DFT results

We ran TM on the neutral Sn vacancy (next to 1 Ge, 1 Si and 2 Sn) in monoclinic Sn3Ge2Si7 (Cm) (36-site supercell, all Δμ = 0 relative to the elemental phases) (remark: doubtful: it includes the strain energy of another functional's geometry) and found that its formation enthalpy is 1.1 eV. When tetragonal La2YBi2 (P4/mbm) is calculated with r2SCAN+rVV10, the shear elastic modulus is 34.7 GPa, the Young's modulus is 85.7 GPa, the ν is 0.23, the crystallographic density Dx is 7.87 g cm⁻³, the B is 53.7 GPa and the universal anisotropic index is 0.17. We ran HSE06 with spin–orbit coupling on hole transport in orthorhombic NH4BePO4 (Pna21) and found that its Seebeck coefficient α for a doping density of 1e+18/cm³ at 600 K is 763 μV K⁻¹, its Seebeck coefficient α for a doping density of 1e+19/cm³ at 600 K is 565 μV K⁻¹, its Seebeck coefficient α for a doping density of 1e+20/cm³ at 600 K is 367 μV K⁻¹ and its Seebeck coefficient α for a doping density of 1e+21/cm³ at 600 K is 174 μV K⁻¹. When monoclinic ZnBe2Te3 (Cc) is calculated with r²SCAN, the phonon free energy Fph(50 K) is 41 meV atom⁻¹, the phonon free energy Fph(100 K) is 37 meV atom⁻¹, the phonon free energy Fph(200 K) is 19 meV atom⁻¹, the phonon free energy Fph(298 K) is -9 meV atom⁻¹, the phonon free energy Fph(600 K) is -134 meV atom⁻¹ and the phonon free energy Fph(1000 K) is -358 meV atom⁻¹. We ran PET-MAD-S 1.6 (machine-learned potential) on hexagonal Zr4AlSiN2 (P-6m2) and found that its minimum optical phonon frequency ω_min at the Γ point (imaginary modes negative) is 83.49 cm^-1. When the (13-3) facet of monoclinic Zn3SeS2 (Cc) (outermost layer Zn3SeS2, subsurface Zn3SeS2, from the bulk band edges) is calculated with r²SCAN, the surface electron affinity (EA) is 3.8 eV. When TlTbW2O8 (C2/c) is calculated with r²SCAN, the electron effective mass along a direction 18° from [001] is 1.1 m₀, the me* at 18° from the (100) plane normal is 2.8 m₀ and the electron effective mass along b is 7.1 m₀. When orthorhombic CoNiB (Fdd2) is calculated with r²SCAN, the magnetic moment is 0.2 Bohr magnetons per atom. We ran r2SCAN+rVV10 on trigonal Cu3P2S8 (P-3m1) and found that its stiffness coefficient c11 is 37.4 GPa, its stiffness coefficient c12 is 13.8 GPa, its stiffness coefficient c13 is 10.7 GPa, its stiffness coefficient c33 is 45.7 GPa, its stiffness coefficient c44 is 15.3 GPa and its stiffness coefficient c14 is 3.4 GPa. When Fe5Pt2PdNi2 (P4/mmm) is calculated with GGA-PBEsol, the density of states N(E) averaged over approximately EF ± 0.2 eV is 0.717 states/eV per atom, the spin polarisation near the Fermi level is -48.95 % and the maximum spin magnetic moment on a single atom is 2.766 Bohr magnetons. When crystalline Zr3Pb on a-Al2O3, with 2 interfacial O atoms per nm² is calculated with r2SCAN with HSE06 band edges (remark: a learned potential made the glass; doubtful), the ΦBp is 4.804 eV. We ran MS-PBEl on cubic HfPdAgAl (F-43m) and found that its ΔEf is -0.6 eV per atom. When tetragonal Ca2CoAgN (P4/mmm) is calculated with r²SCAN, the maximum integrated spin magnetization within an atomic sphere is 1.20 Bohr magnetons. We ran OFR2 on cubic MnCo2Sn (Fm-3m) and found that its magnetic moment is 1.3 Bohr magnetons per atom. Measurements on MnCo2Sn (Fm-3m) find a saturation moment per atom of 1.27 μB (saturation magnetisation). When monoclinic MnGa2S2O2 (C2) is calculated with EV93 (remark: not the ground state), the theoretical band gap is 1.7 eV. When tetragonal CrZrVO6 (P42nm) is calculated with r2SCAN+U shifted to the HSE06 gap, the refractive index in the long-wavelength limit is 2.60, the ε∞ is 6.76, the real refractive index (589 nm) is 3.00, the optical anisotropy Δn in the long-wavelength limit is 0.143, the double refraction for 589 nm light is 0.129 and the direct absorption edge (α = 1 μm⁻¹) is 2.26 eV. When triclinic BiMnO(AsO4) (P-1) is calculated with r2SCAN+U, the ΔE_hull is 0.0 meV atom⁻¹, the crystallographic density Dx is 6.25 g cm⁻³ and the energy of formation including the spin-orbit interaction is -1.636 eV per atom. When triclinic C28H28CuN14 (P-1) is calculated with r2SCAN+rVV10, the local magnetic moment on Cu is 0.68 Bohr magnetons. When substitutional La on the Ba site in monoclinic Ba2CaAl2P4 (C2/m) is calculated with DD-RSH-CAM, the (0/+1) level relative to the valence band maximum is 1.11 eV and the (0/+1) level's depth below the conduction band minimum is 0.02 eV. When hexagonal Ti6GaGe (P-6m2) is calculated with r²SCAN, the ⟨ε2^inter⟩ (800–2500 nm) is 47. When tetragonal SrAuAl (P4/nmm) is calculated with r²SCAN, the real part of the relative permittivity at 633 nm is 2.1 and the imaginary dielectric function ε2(633 nm) is 16. When stibnite-type BiSbSe3 is calculated with r2SCAN+rVV10, the mh* (DOS) is 3.0 m₀, the Nv at 300 K is 1.3e+20 cm^-3 and the ΔE(VB1–VB2) is 0.00 eV. We ran r²SCAN on monoclinic Ag3CdCl6 (P21/c) and found that its atomic volume is 23 Å^3/atom. We ran r²SCAN on monoclinic Rb2K2IrO4 (C2/m) and found that its maximum integrated spin magnetization within an atomic sphere is 1.17 Bohr magnetons. We ran r2SCAN+rVV10 on monoclinic Y6GeBi2Te3 (C2/m) and found that its real part of the relative permittivity at 633 nm is 9.5 and its imaginary dielectric function ε2(633 nm) is 8.5. When monoclinic K8Sr4Hg4BiSb3As4 (Pm) is calculated with r2SCAN+rVV10, the bulk modulus B is 28 GPa. We ran r²SCAN on the (001) surface of Li4Nb3TeO12 (P1) and found that its specific surface energy is 0.6 J m⁻². We ran r²SCAN on CaLa2Ni (Cmcm) and found that its g(EF) is 0.80 per eV per atom. When monoclinic Na3BN2 (P21/c) (at 300 kelvin) is calculated with r²SCAN, the median phonon mean free path for heat conduction is 16 nm, the median group velocity of heat-carrying phonons is 3.2 km/s and the thermal-conductivity-weighted median phonon lifetime is 3.8 ps. When orthorhombic SrYPd10 (Pmmm) is calculated with r²SCAN, the atomic volume is 18 Å^3/atom. We ran QSGW with the vertex on antifluorite Na2Te (after r2SCAN+rVV10 structural relaxation) and found that its theoretical band gap is 4.2 eV. When C6H12N2O8S3Zn (P21) is calculated with r2SCAN+rVV10 shifted to the HSE06 gap, the direct absorption edge (α = 1 μm⁻¹) is 4.11 eV, the theoretical optical absorption onset relative to Eg is 0.00 eV, the direct absorption edge (α = 10 μm⁻¹) is 4.16 eV, the direct optical absorption coefficient α at λ = 589 nm is 0.00 per μm and the ideal solar cell efficiency for a 0.5 μm thick absorber with direct absorption only is 0.0 %.